Q: What does DFT (r2SCAN) give for FeCoAl4 (F222)?
A: The volume is 12.8 Å³ per atom.

Task: estimate the MACE-MPA-0+D3(BJ) (machine-learned potential) result for InSbSeTe2 (#12) (under uniaxial strain of +3% in the [010] direction).
Answer: volume 29.8 Å³ per atom

Task: estimate the DFT (r2SCAN) result for ScCo2BC (#63).
Answer: reflectance (450 nm) 50 %, reflectance (550 nm) 54 %, reflectance (633 nm) 54 % and reflectance (650 nm) 54 %

Q: What does r2SCAN+rVV10 give for ScTe2 (C2/m)?
A: The nearest neighbours (Te–Te) is 2.80 Å and the nearest neighbours (Sc–Te) is 2.98 Å.

Task: estimate the hybrid DFT (HSE06) result for Ta5Au3 (#123).
Answer: volume 17.5 Å³ per atom

As measured, GaS (layered hexagonal, P63/mmc) has a highest zone-centre phonon of 359 cm⁻¹ (Raman spectroscopy).
Q: What does r2SCAN+rVV10 give for gallium(II) sulfide (GaS) (#12) (remark: without LO-TO splitting)?
A: The top optical phonon is 376 cm⁻¹.

Q: What does DFT (r2SCAN) give for BaLaB12 (#123)?
A: The volume is 10.6 Å³ per atom.

Q: What does G0W0+BSE give for RbCN5O2 (#9)?
A: The binding energy of the lowest direct exciton is 3.860 eV and the energy of the lowest bright exciton is 4.814 eV.

Q: What does r2SCAN+U give for GaWMoO6 (#7)?
A: The shear modulus is 108 GPa, the Young's modulus is 282 GPa, the Poisson ratio is 0.30, the density is 7.51 g/cm³, the hydrostatic bulk modulus is 240 GPa and the universal anisotropy index is 1.1.

Q: What does DFT (r2SCAN) give for V3WMo8 (#71)?
A: The elastic constant (C44) is 88.7 GPa, the elastic constant (C55) is 88.1 GPa and the elastic constant (C66) is 154 GPa.

Task: estimate the r2SCAN+rVV10 with HSE06 band edges result for cubic NaCl(100) on a yellow TlI(111) substrate.
Answer: valence offset (film less substrate) -2.03 eV and conduction offset (film less substrate) 2.41 eV

Task: estimate the r2SCAN with hybrid band edges result for a-Hf0.9Nb0.1O2.05 on top of 4H-SiC (remark: a learned potential made the glass; this method failed a lab check: barrier for electrons).
Answer: electron barrier 0.755 eV

Task: estimate the r2SCAN+U result for Ba2MgMo4O10(SeO3)4 (P1).
Answer: mean electron mass 23.00 electron masses

Task: estimate the DFT (r2SCAN) result for the (103) surface of BaFe2As2 (I4/mmm) (ending in Fe over As).
Answer: surface energy 0.70 J/m²

Q: What does a dielectric-dependent hybrid+SOC give for the β-(Al0.125Ga0.875)2O3–β-(Al0.75In0.25)2O3 heterointerface grown on β-(Al0.125Ga0.875)2O3(−201)?
A: The electron barrier from the first layer into the second is 0.792 eV, the theoretical first layer's gap is 5.306 eV and the theoretical second layer's gap is 6.109 eV.

Task: estimate the DFT (r2SCAN) result for Cs2CuF5 (#123).
Answer: mean electron mass 3.10 electron masses

Task: estimate the r2SCAN+rVV10 result for the rhombohedral NiS(02-21)/cubic antiperovskite Ca3PN(110) interface.
Answer: shortest distance across 1.80 Å and interface dipole 3.17 eV

Q: What does hybrid DFT (HSE06) give for Na2CuSb (Cmcm)?
A: The theoretical band gap is 0.98 eV.

Q: What does r2SCAN+U give for YCu2O4 (#15)?
A: The energy of formation is -1.93 eV per atom.

Q: What does r2SCAN and r2SCAN+rVV10 give for W2MoTe2Se4 (#156)?
A: The static permittivity is 13.2.

Q: What does BEEF-vdW give for UNi4Al (F-43m) (+2% biaxial strain in the (001) plane)?
A: The energy relative to the unstrained cell is 6.245 meV/atom and the mean in-plane stress, positive in tension is 3.550 GPa.

Q: What does r2SCAN shifted to the HSE06 gap give for BiAuO3 (#57)?
A: The refractive index at 589 nm (along a) is 2.52, the refractive index at 589 nm (along b) is 2.67 and the refractive index at 589 nm (along c) is 2.98.

Q: What does AMSET without the carriers' screening of phonons (r2SCAN's bands fitted to HSE06's, with spin-orbit coupling) give for CuBe2GaTe4 (#82) (temperature: 600, bands: hse06, carriers: holes, doping: 19)?
A: The mobility of holes at 600 K by AMSET is 95 cm²/(V s), the mobility of holes at 600 K by AMSET along the second-best axis is 93 cm²/(V s), the share of polar phonons in the pure crystal's scattering of holes at 600 K is 93 %, the rate at which polar phonons scatter holes in the pure crystal at 600 K is 38.6 per ps, the mobility with 10¹⁹ holes per cm³ at 600 K by AMSET is 67 cm²/(V s) and the conductivity with 10¹⁹ holes per cm³ at 600 K by AMSET is 107 S/cm.

Q: What does DFT (r2SCAN) give for Mg2SnSiN4 (#121)?
A: The density is 4.33 g/cm³, the energy above competing phases is 74 meV/atom and the cohesive energy is 4.67 eV/atom.